Calculated properties

Crystal & Space group & System & Theory & Remark & Result & expt. \\
\hline
La24V7O48B & P1, triclinic & - & HSE06 hybrid DFT & - & E_f -3.3 eV/atom & - \\
ZnPtTi & P63/mmc, hexagonal & - & r2SCAN meta-GGA & - & real relative permittivity (n² − k²) at 633 nm -5.2; imaginary part of the dielectric function at 633 nm 29 & - \\
Al2CaBa2P4 & C2/m, monoclinic & v_{Al} center & HSE06 hybrid DFT & further charges may be stable & charge-state transition level (1-/1+) referenced to the VBM 0.32 eV; charge-state transition level (1-/1+) under the CBM 0.69 eV & - \\
Cs2BiCuBr6 & Fm-3m & - & r²SCAN+rVV10 & - & energy separation between the two highest valence bands 0.27 eV & - \\
Pt4Zr2HfSb4 & I-42m, tetragonal & - & PET-OMAD-S (machine-learned potential) & - & G_VRH 44.26 GPa; VRH-averaged elastic modulus E 117.6 GPa; elastic stiffness coefficient c11 160.8 GPa; elastic stiffness coefficient c12 91.88 GPa; elastic stiffness coefficient c13 91.29 GPa; elastic stiffness coefficient c33 155.3 GPa & - \\
Gd6C3Cl5 & C2/m, monoclinic & - & r2SCAN meta-GGA & - & ε_2^inter(3 eV) 3.7; ε_2^inter(5 eV) 4.0 & - \\
amorphous InGaZnO4 & - & Zn on Ga's site & HSE06 hybrid DFT & this method missed its lab check; a learned potential made the glass & spread (1σ) across sites of the vertical defect level above E_v for charge 0 to -1 0.29 eV & - \\
AgRu2 & P-6m2, hexagonal & - & r2SCAN meta-GGA & - & density of states N(E) averaged over approximately E_F ± 0.2 eV 0.630 states/eV per atom; spin polarisation of the electronic states near the Fermi level -11.10 %; maximum local spin moment 1.215 μ_B & - \\
InZnZr & P63/mmc, hexagonal & - & DFT (PBEsol) & - & volume 19 Å^3/atom & - \\
Sr2SnS4(100) covered by AuSn(10-11) & - & - & r²SCAN+rVV10 with HSE06 band edges & this method failed a lab check: a barrier's change between two metals on one substrate & Schottky barrier to the conduction band 1.11 eV; Schottky barrier to the valence band 2.47 eV & - \\
Ga4Pb4GeS12 & P-421c, tetragonal & - & HSE06 hybrid DFT & - & lattice parameter a 12.84 angstrom; c-axis length 6.260 angstrom; mass per unit volume 5.036 g/cm3; avg. NN distance r_NN 2.363 angstrom; shortest Pb–X distance (X in the first shell) 2.781 angstrom; longest Pb bond length in the first coordination shell 3.611 angstrom & a = 12.673, c = 6.128 Å (293 K, diffraction), density = 5.281 g/cm³ (tetragonal, calculated from X-ray cell) \\
Al6In2AsSb7 & P3m1, trigonal & Pb_{In} center (next to 3 As and 1 Sb), on 1 of 6 sublattice sites & PET-OMat-S+D3(BJ) (machine-learned potential) & - & ΔE_sub 1.0 eV & - \\
cesium hexafluorobismuthate & R-3, rhombohedral & - & HSE06 hybrid DFT & - & calculated E_gap 5.3 eV & - \\
monoclinic hafnium oxide & P21/c, monoclinic & Lu_{Hf}–Li_{i} & PBE0 & some electrons of Lu_Hf–Li_i(-2) may be the host's own; some electrons of Li_i(-1) may be the host's own & E_bind for (Lu_{Hf}-Li_{i})^{2-} from Lu_{Hf}^{1-} + Li_{i}^{1-} (positive if bound) -0.03 eV & - \\
Sn4Ag6Ba & P-6m2, hexagonal & - & r2SCAN meta-GGA & - & ρλ along the worst axis 19.6 ×10⁻¹⁶ Ω m² & - \\
AlCa3P3 & P-1, triclinic & - & r²SCAN+rVV10 & - & nearest-neighbour bond length d(Al–P) 2.33 angstrom; nearest-neighbour bond length d(Ca–P) 2.76 angstrom & - \\
Ga2Pt4Ca & P42/mnm, tetragonal & - & r2SCAN meta-GGA & - & mean interband ε″ (800–2500 nm) 21 & - \\
barium uranate & Pbcm, orthorhombic & (010) face, half a plane of O termination above Ba, from the bulk band edges & HSE06 hybrid DFT & - & VBM depth below vacuum 5.8 eV & - \\
MnPd2Pb & Fm-3m & on the lattice of MnPd2Sn & r2SCAN meta-GGA & - & density of states N(E) averaged over approximately E_F ± 0.2 eV 0.391 states/eV per atom; Fermi-surface average of v_F 8.032 10⁵ m/s; spin polarisation of the electronic states near the Fermi level -6.08 %; maximum local spin moment 4.286 μ_B & - \\
C2H7IN6 & Pna21, orthorhombic & - & r²SCAN+rVV10 & - & effective mass of electrons 18.00 mₑ & - \\
Rh2LaB2O & I4/mmm, tetragonal & sheared by +3% between the [110] and [001] axes & PET-MAD-S 1.6 (machine-learned potential) & - & lowest zone-centre optic mode frequency (negative when imaginary) 99.99 cm^-1 & - \\
SnIn4C2Se & P-6m2, hexagonal & - & MN15-L & - & density of states N(E) averaged over approximately E_F ± 0.2 eV 0.187 states/eV per atom & - \\
P63/mmc Lu(10-10) on F-43m ZnS(100) & - & - & r²SCAN+rVV10 & - & shortest interatomic distance across the interface 2.62 angstrom; potential step due to the interface dipole -2.42 eV & - \\
C11H13N2O5PZn & P21, monoclinic & - & r²SCAN+rVV10 & - & effective mass of electrons 5.30 mₑ & - \\